Simulation summary

compound & space group & system & theory & result & experiment \\
\hline
BaMgGeS4 & P21/m & - & r2SCAN+rVV10 & elastic shear modulus 21.0 GPa; elastic modulus 53.3 GPa; negative ratio of transverse to axial strain 0.27; crystal density 3.57 g/cm3; bulk modulus under hydrostatic loading 37.3 GPa; universal anisotropic index 0.84 & - \\
P$_{2}$Pd$_{3}$S$_{8}$ & P$\bar{3}$m1 & - & r2SCANh & computed VBM–CBM gap 2.48 eV & band gap 2.12 eV \\
HfS$_{2}$ & R$\bar{3}$m & - & r2SCAN+rVV10 and r2SCAN & Fröhlich coupling constant α for electrons 1.40; electron polaron binding energy 50 meV; electron polaron effective mass 0.66 m_0; Fröhlich electron-phonon coupling parameter for holes 1.78; polaron binding energy for holes 67 meV; effective mass of the hole polaron 1.2 m_0 & - \\
AlAsGa$_{2}$Sb$_{2}$ & Pm & Mg$_{\mathrm{Ga}}$ (site 1 of 4), site fraction 1/8 & r²SCAN & substitution energy 0.57 eV & - \\
Br$_{8}$Ga$_{2}$SrU & P2/m & - & r2SCAN+U shifted to the HSE06 gap & computed absorption onset relative to the band gap 0.12 eV; direct absorption onset at α = 10 μm⁻¹ 4.44 eV; direct-transition absorption coefficient α(589 nm) 0.00 per μm; ideal PCE at 0.5 μm absorber thickness (direct transitions only) 16.7 % & - \\
SrCaGaGeN & P21/m & - & r²SCAN & absolute value of eQV_zz/h at the nitrogen nucleus 1.10 MHz; frequency of the uppermost N NQR line 1.07 MHz & - \\
La4Sn2P & C2/m & - & r²SCAN & mean Bader basin volume V$_{Bader}$ of La 27.6 Å³; mean Bader basin volume V$_{Bader}$ of Sn 40.7 Å³; mean Bader basin volume V$_{Bader}$ of P 31.7 Å³ & - \\
AsPSr$_{2}$Zn & Cmc2$_{1}$ & - & r2SCAN+rVV10 and r2SCAN & elastic stiffness constant C$_{11}$ 114 GPa; elastic stiffness constant C$_{12}$ 32.8 GPa; elastic stiffness constant C$_{13}$ 31.3 GPa; elastic stiffness constant C$_{22}$ 76.4 GPa; elastic stiffness constant C$_{23}$ 36.9 GPa; elastic stiffness constant C$_{33}$ 74.0 GPa & - \\
MoO$_{3}$ & Pna2$_{1}$ & wavelength: 193 & HSE06 with independent particles & absorption coefficient α at λ = 193 nm from the HSE06 band structure 108.46 per μm; ion-clamped IPA dielectric constant computed on HSE06 bands 5.16; constringence from HSE06 hybrid-functional bands 15.4 & MoO3 (Pnma): electronic permittivity 5.7 \\
O$_{2}$SrZn & P3$_{1}$21 & - & rigid-ion Morse (force field) & lowest optical-branch frequency at the BZ center (negative for an imaginary mode) 51.01 1/cm & - \\
B$_{2}$NiO$_{6}$V & P$\bar{1}$ & - & r2SCAN+U & energy offset ΔE to the next same-spin valence band 0.51 eV & - \\
BaSe$_{8}$Zr$_{4}$ & R$\bar{3}$m & - & HSE & computed VBM–CBM gap 0.00 eV & - \\